formula  space group  case  method  remark  result  experimental value
Ag4MgSb2  #166  -  r²SCAN  -  perceptual lightness L* 80; a* 0.00; b* (CIELAB color) -3; metric chroma C*ab 3  -
monoclinic gallium sesquisulfide  -  -  r²SCAN  -  lattice thermal conductivity along the most conductive direction at room temperature (BTE, r2SCAN) 10.66 W/m-K  -
Cr4CaC4  #87  -  r²SCAN  -  wavelength of the reflectance dip 400 nm; reflectivity at the dip wavelength 37 %  -
BaSrMgP2  Cmc21  -  HSE06  -  formation energy from the elements -1.17 eV per atom  -
PbFCl-type lead fluoride iodide  -  hole carriers  HSE06+SOC  -  maximum power factor divided by relaxation time at room temperature 13 ×10¹⁰ W/(m K² s); maximum power factor divided by relaxation time at 600 K 29 ×10¹⁰ W/(m K² s); maximum power factor divided by relaxation time at 900 K 45 ×10¹⁰ W/(m K² s)  -
Nb5Sr2O9(001) surface  #123  -  r²SCAN  on the Sr side of (001), C next to Sr, H to Nb and Sr  kinetic barrier to dissociative adsorption of CH4 gas with the r2SCAN meta-GGA 0.90 eV; ETS(CH4 dissociation, r²SCAN) 0.90 eV  -
NiV2  #69  -  MEAM (force field)  doubtful: it relaxed to a cell whose proportions differ from the given one's by over 8%  Hill-averaged shear modulus GH 70.03 GPa; Young's modulus (Voigt–Reuss–Hill average) 185.6 GPa; Poisson's ratio (Voigt–Reuss–Hill average) 0.325; polycrystalline longitudinal sound velocity 6.234 km s⁻¹; polycrystalline transverse sound velocity 3.175 km s⁻¹; Debye characteristic temperature from elastic data 452.9 K  -
YCaSb  #139  -  r2SCAN+rVV10  -  average QTAIM charge of Ca 1.14 e; average QTAIM charge of Y 1.31 e; average QTAIM charge of Sb -2.24 e  -
C18H9BO3  #15  -  r2SCAN+rVV10  -  volume per atom 9.4 Å³ per atom  -
beta-Ga2O3  C2/m  Sn on Ga's site next to a vacancy of Ga  r²SCAN  Sn_Ga–v_Ga can rearrange into a lower defect; v_Ga can rearrange into a lower defect  binding energy of the complex for (Sn_Ga–V_Ga)[0] from Sn_Ga[+1] + V_Ga[-1] (positive = bound) 0.82 eV; binding energy of the complex for (Sn_Ga–V_Ga)[-2] from Sn_Ga[+1] + V_Ga[-3] (positive = bound) 1.52 eV  -
Ga4Zn2Ta  #139  -  r²SCAN  -  volume per atom 16.7 Å³ per atom  -
Ba2OTe  P4/nmm  at 300 K  r2SCAN+rVV10  -  phonon frequency below which 50% of the heat is carried 47 1/cm; phonon frequency below which 90% of the heat is carried 109 1/cm  -
RhPd4Au  C2/m  -  r²SCAN  -  site-projected magnetic moment of Rh 1.24 μ_B; site-projected magnetic moment of Au 0.08 μ_B  -
MgO (magnesia)  -  oxygen-site nitrogen  r²SCAN  -  metastable transition level ε(+2/+3) measured from the VBM -0.57 eV; metastable transition level ε(+1/+2) measured from the VBM -1.01 eV  -
kesterite-type ZnCu2GeTe4  -  -  r2SCAN+rVV10  -  thermal-conductivity-weighted median phonon mean free path at room temperature from r2SCAN BTE calculations 151.6 nm; four-phonon scattering fraction for heat-carrying modes at room temperature from the Boltzmann transport equation with r2SCAN 16.0 %  -
GeSbSe3  #162  -  the study of doping limits (r2SCAN+rVV10, against HSE06's band edges)  -  lowest Fermi level attainable by p-type doping, referenced to the VBM -0.38 eV  -
Sc2CeCs2S6  #12  -  r2SCAN+rVV10  -  principal component of the electric field gradient at the scandium site 0.58 ×10²¹ V/m²; asymmetry parameter of the electric field gradient at Sc 0.04; Sc quadrupolar coupling magnitude 3.10 MHz; highest ν_NQR(Sc) 0.664 MHz  -
ordered Sc0.5In0.5N  #15  neutral nitrogen self-interstitial, 32-atom supercell, referenced to the pure elements  MS1  doubtful: it includes the strain energy of another functional's geometry  formation enthalpy 3.94 eV  -
beta-germanium(IV) nitride  -  -  r²SCAN  -  bulk modulus K 199 GPa  bulk modulus 218 GPa (β)
9R copper  -  -  r2SCAN+rVV10  -  volume per atom 11.3 Å³ per atom  Cu (Fm-3m): volume 11.81 Å³/atom (diffraction)
Zn2Sr3Ge3  #63  -  r²SCAN  -  Sr 4d PDOS at EF (states/eV/Sr atom) 0.040; Zn 3d PDOS at EF (states/eV/Zn atom) 0.001; Ge 4s PDOS at EF (states/eV/Ge atom) 0.008; Ge 4p PDOS at EF (states/eV/Ge atom) 0.031  -
C8H12N2O8Zn  P21/c  -  r2SCAN+SOC  -  r2SCAN-calculated gap including spin-orbit effects 1.96 eV  -
In5RbTe8  #119  temperature: 600, bands: hse06, carriers: holes, doping: 19  strained cells' levels (r2SCAN, without spin-orbit coupling)  -  hole deformation potential Ξh 1.9 eV  -
ordered Ga1.5Al0.5NP  #8  uniaxial strain ε = +0.75% along [010]  PBEsol  -  volume per atom 15.2 Å³ per atom  -